Calculated properties

* tetragonal MoO(PO4) (No. 85): r2SCAN meta-GGA largest atomic moment 0.40 μB, magnetisation 0.00 T, lead of parallel spins over the best other order -1 meV per magnetic atom
* orthorhombic Ba2GeBr (No. 62): r²SCAN+rVV10 largest atomic moment 0.13 μB, magnetisation 0.06 T, size of the spin polarisation at Fermi level 32 %
* tetragonal BaMn2Sb2 (No. 139): r2SCAN meta-GGA largest atomic moment 4.15 μB, magnetisation 0.00 T, lead of parallel spins over the best other order -307 meV per magnetic atom; vs observed: ordered moment = 3.83 μB (for Mn, at 6 K, by neutron diffraction, on a single crystal)
* orthorhombic BaSrNp2O6 (No. 65): r2SCAN meta-GGA largest atomic moment 2.57 μB, magnetisation 0.00 T
* orthorhombic Li2FeTe2 (No. 72): r2SCAN meta-GGA largest atomic moment 3.27 μB, magnetisation 0.00 T, lead of parallel spins over the best other order -49 meV per magnetic atom
* pyrochlore Ho2V2O7: r²SCAN+U (remark: 4f moments left out) largest atomic moment 0.84 μB, magnetisation 0.19 T, lead of parallel spins over the best other order 8 meV per magnetic atom
* Ti3S2Br4 (Cm): r2SCAN meta-GGA largest atomic moment 1.02 μB
* tetragonal TiNiBe2 (No. 123): r2SCAN meta-GGA largest atomic moment 0.65 μB, magnetisation 0.26 T, size of the spin polarisation at Fermi level 4 %, lead of parallel spins over the best other order 5.7 meV per magnetic atom
* trigonal CuNb3S6 (No. 156): r2SCAN meta-GGA largest atomic moment 0.45 μB, magnetisation 0.05 T, size of the spin polarisation at Fermi level 35 %, lead of parallel spins over the best other order 0.0 meV per magnetic atom
* monoclinic Ba3CoO4 (No. 15): r²SCAN+U largest atomic moment 2.32 μB, magnetisation 0.23 T, lead of parallel spins over the best other order 1 meV per magnetic atom
* orthorhombic sodium ozonide (No. 44): DFT (PBEsol) largest atomic moment 0.27 μB, magnetisation 0.00 T, lead of parallel spins over the best other order -8 meV per magnetic atom
* cubic Cd2Ru2O7 (No. 227): r2SCAN meta-GGA largest atomic moment 1.34 μB, magnetisation 0.00 T, lead of parallel spins over the best other order -129 meV per magnetic atom
* orthorhombic CoMnO2 (No. 26): r²SCAN+U largest atomic moment 4.01 μB, magnetisation 0.46 T, lead of parallel spins over the best other order -111 meV per magnetic atom
* CoNiBe6 (P4/mmm): r2SCAN meta-GGA (remark: the magnetic order is undecided) largest atomic moment 1.07 μB, magnetisation 0.18 T, size of the spin polarisation at Fermi level 16 %, lead of parallel spins over the best other order 1.4 meV per magnetic atom
* monoclinic Bi2CoMnO6 (No. 14): r²SCAN+U largest atomic moment 2.76 μB, magnetisation 0.59 T, lead of parallel spins over the best other order 7 meV per magnetic atom
* cubic Ba2NiUO6 (No. 225): r²SCAN+U (remark: the magnetic order is undecided) largest atomic moment 1.69 μB, magnetisation 0.16 T, lead of parallel spins over the best other order 0.0 meV per magnetic atom
* trigonal CsMnIO6 (No. 149): r2SCAN meta-GGA largest atomic moment 2.49 μB, magnetisation 0.00 T, lead of parallel spins over the best other order -4 meV per magnetic atom
* monoclinic Mn3Al2Si4 (No. 5): r2SCAN meta-GGA (remark: the magnetic order is undecided) largest atomic moment 1.23 μB, magnetisation 0.10 T, size of the spin polarisation at Fermi level 63 %
* orthorhombic Ra2GdWO6 (No. 36): r²SCAN+U largest atomic moment 6.83 μB, magnetisation 0.00 T
* hexagonal RbBaGdH6 (No. 190): r2SCAN meta-GGA largest atomic moment 6.90 μB, magnetisation 0.00 T, lead of parallel spins over the best other order -5 meV per magnetic atom
* tetragonal ZnVO3 (No. 107): r2SCAN meta-GGA largest atomic moment 0.70 μB, magnetisation 0.00 T, lead of parallel spins over the best other order -9.7 meV per magnetic atom
* rhombohedral Mn2FeMoO6 (No. 146): r2SCAN meta-GGA largest atomic moment 4.01 μB, magnetisation 0.43 T, size of the spin polarisation at Fermi level 100 %, lead of parallel spins over the best other order -101 meV per magnetic atom; vs observed: ordered moment = 3.8 μB (for Mn, 10 K, powder neutron diffraction)
* rhombohedral MnPtF6 (No. 148): HSE06 hybrid DFT largest atomic moment 4.25 μB, magnetisation 0.00 T, lead of parallel spins over the best other order -5 meV per magnetic atom
* tetragonal Ba2RhGe (No. 129): r2SCAN meta-GGA largest atomic moment 0.10 μB, magnetisation 0.04 T, size of the spin polarisation at Fermi level 16 %, lead of parallel spins over the best other order 93 meV per magnetic atom
* monoclinic Rb3Fe2O6 (No. 6): r²SCAN+U largest atomic moment 3.06 μB, magnetisation 0.06 T, lead of parallel spins over the best other order -29 meV per magnetic atom
* rhombohedral MnVO2 (No. 166): r2SCAN meta-GGA largest atomic moment 4.10 μB, magnetisation 0.00 T, lead of parallel spins over the best other order -235 meV per magnetic atom
* rhombohedral CoB2O3F2 (No. 146): r²SCAN+U+rVV10 largest atomic moment 2.53 μB, magnetisation 0.00 T, lead of parallel spins over the best other order -1 meV per magnetic atom
* monoclinic CaMn2F6 (No. 15): r2SCAN meta-GGA largest atomic moment 4.37 μB, magnetisation 0.00 T, lead of parallel spins over the best other order -10 meV per magnetic atom
* orthorhombic K2RuO3 (No. 63): r2SCAN meta-GGA largest atomic moment 0.93 μB, magnetisation 0.00 T, lead of parallel spins over the best other order -18 meV per magnetic atom
* LiCo2AlO4 (Pmn21): r²SCAN+U largest atomic moment 2.48 μB, magnetisation 0.00 T, lead of parallel spins over the best other order -28 meV per magnetic atom
* rhombohedral CaUN2 (No. 166): r2SCAN meta-GGA (remark: the magnetic order is undecided) largest atomic moment 1.51 μB, magnetisation 0.38 T, size of the spin polarisation at Fermi level 81 %, lead of parallel spins over the best other order 2 meV per magnetic atom
* orthorhombic YUSe5 (No. 59): r2SCAN meta-GGA (remark: the magnetic order is undecided) largest atomic moment 1.91 μB, magnetisation 0.14 T, size of the spin polarisation at Fermi level 34 %, lead of parallel spins over the best other order 2 meV per magnetic atom